compound	symmetry	system	expt.	theory	remark	result
Li10Zn4O9	P42/nmc	-	-	DFT-r2SCAN	-	mean phonon frequency ⟨ω⟩ for Li atoms 461 cm^-1; mean phonon frequency ⟨ω⟩ for Zn atoms 183 cm^-1; mean phonon frequency ⟨ω⟩ for O atoms 412 cm^-1
Fe(C4H4N8)(SCN)2·2H2O	P-1	-	-	r2SCAN+rVV10	-	constant-volume specific heat (Cv, 298 K) 0.907 kJ/(kg K)
Y-Zr-Ru compound YZr4Ru5	P4/mmm, tetragonal	(110)-oriented surface, film 6.9 angstroms in thickness	-	BEEF-vdW	-	E_vac − EF 4.37 eV
Sc3GaO	Pm-3m	-	-	DFT-r2SCAN	-	Sc 3d PDOS at EF (states/eV/Sc atom) 0.90; Ga 4s PDOS at EF (states/eV/Ga atom) 0.00; Ga 4p PDOS at EF (states/eV/Ga atom) 0.019; O 2p PDOS at EF (states/eV/O atom) 0.040
SiO2	I-42d	-	SiO2 (phase not stated): density = 2.6 g/cm³ (298 K), cohesive energy = 6.43 eV per atom (heats of formation)	DFT-r2SCAN	-	theoretical density 2.23 g/cm³; formation energy ΔEcp relative to the most competing phases 6 meV atom⁻¹; cohesion energy 6.47 eV/atom
Mn-Fe-Al compound MnFe2Al3	P4/mmm, tetragonal	-	-	DFT-r2SCAN	doubtful: it relaxed to a cell whose proportions differ from the given one's by over 8%; without LO-TO splitting	top zone-centre optical mode 365 cm^-1
scandium indium selenide Sc3InSe6	R3, rhombohedral	-	-	AMSET without the carriers' screening of phonons (r2SCAN's bands fitted to HSE06's, with spin-orbit coupling)	-	AMSET electron drift mobility at T = 600 K 6 cm² V⁻¹ s⁻¹; n-type PF_max at 600 K calculated with AMSET 11.0 μW/(cm K²); AMSET-predicted Seebeck coefficient α at 600 K for 10¹⁹ cm⁻³ electron doping -491 uV/K; peak dimensionless figure of merit for electron carriers at 600 K with an assumed phonon thermal conductivity κph 0.53; electron drift mobility along the second-best axis at T = 600 K from AMSET 8 cm² V⁻¹ s⁻¹; electron POP scattering rate at 600 K (undoped crystal) 283.9 per ps
HgAsP	R3m, rhombohedral	(11-20)-oriented surface, film 5.2 angstroms in thickness	-	DFT-HSE06	doubtful: it includes the strain energy of another functional's geometry	surface energy 0.31 J m-2
Hf5ZrSe8	P1	-	-	DFT-PBEsol	-	DOS near EF (about ±0.4 eV) 0.485 states/eV per atom; enthalpy of mixing ΔH_mix from the C2/m end members Zr3Se4 and Hf3Se4 -2.799 meV atom⁻¹
La-Ag-Al compound LaAg3Al	Cm, monoclinic	-	-	DFT-HSE06	-	theoretical bandgap 0.00 eV
SrAgCrTe3	P21/m	-	-	r2SCAN+rVV10	-	average electron effective mass 0.88 m_e
Cu3V(PO4)4	Pm, monoclinic	-	-	DFT-r2SCAN	-	slope of ln(magnetic moment) vs. ln(volume) -0.02; B 58.3 GPa
C15H11ClN2O3	P-1, triclinic	-	-	r2SCAN+rVV10 shifted to the HSE06 gap	-	long-wavelength refractive index 1.73; ion-clamped dielectric constant 2.99; refractive index at 589 nm 1.77; static electronic birefringence 0.286; refractive-index anisotropy at 589 nm 0.325; V-number 26
TaCl3	C2/m	-	TaCl3 (phase not stated): formation enthalpy = -130.5 kcal/mol (298 K)	vdW-DF3-opt2	-	formation energy per atom -1.38 eV/atom
titanium rhenium ruthenium boride TiRe3Ru2B9	P-62m, hexagonal	-	-	DFT-r2SCAN	-	formation energy per atom -0.36 eV/atom
AgCuCdSnSe4	I-4, tetragonal	Se-site F, under the most favorable growth conditions for the defect	-	r2SCAN+rVV10 with HSE06 band edges	further charges may be stable	ΔEf(q = +1) with the Fermi energy at the VBM 0.88 eV; ΔEf(q = -1) with the Fermi energy at the VBM 1.98 eV
WMoSe3S	P3m1, trigonal	-	-	r2SCAN with spin–orbit coupling	-	spin-orbit-induced spin splitting in the conduction band 17 meV
Zr3S2Se4	P-3m1	+2% biaxial strain in the (0001) plane	-	HSE06+D3(BJ)	-	mean atomic volume 23.7 Å3/atom
Pt3GaGe5	Imm2	-	-	DFT-r2SCAN	-	mean atomic volume 17.9 Å3/atom
1T-TiSe2	-	-	band gap = 0.07 eV	N12-SX	-	theoretical bandgap 0.00 eV
potassium samarium boride KSmB12	Fm-3m, cubic	-	-	DFT-r2SCAN	-	mean atomic volume 10.3 Å3/atom
zirconium germanide Zr5Ge4	P4_12_12, tetragonal	-	-	DFT-r2SCAN	-	one-dimensional rms displacement of Zr atoms at 0 K 0.035 angstrom; one-dimensional rms displacement of Ge atoms at 0 K 0.039 angstrom
yttrium gallium telluride Y7Ga2Te2	Imm2, orthorhombic	-	-	DFT-r2SCAN	-	magnetization M 0.00 μB per atom
LaY2SnC	P4/mmm	-	-	DFT-r2SCAN	-	unscreened free-carrier plasma energy ħω_p 3.08 eV; minimum unscreened plasma energy over polarizations 2.93 eV; lowest bulk plasmon energy 13.56 eV; threshold photon energy ħω_ib for interband absorption 0.46 eV; solar-weighted absorptance of an optically thick sample 55 %; VLT (10 nm film) 32 %